First-principles data

Task: estimate the r2SCAN result for a neutral Cu vacancy (14-fold site) in CoNi3Cu2Al6 (Amm2) (24-atom cell).
Answer: density of states within about 0.4 eV of the Fermi level 0.407 states/eV per atom

Q: What does r2SCAN+rVV10 give for C10H2I2O2S2 (P2_1/c)?
A: The volume is 16 Å³ per atom.
In the lab, it shows a volume of 16.37 Å³/atom (93 K, diffraction).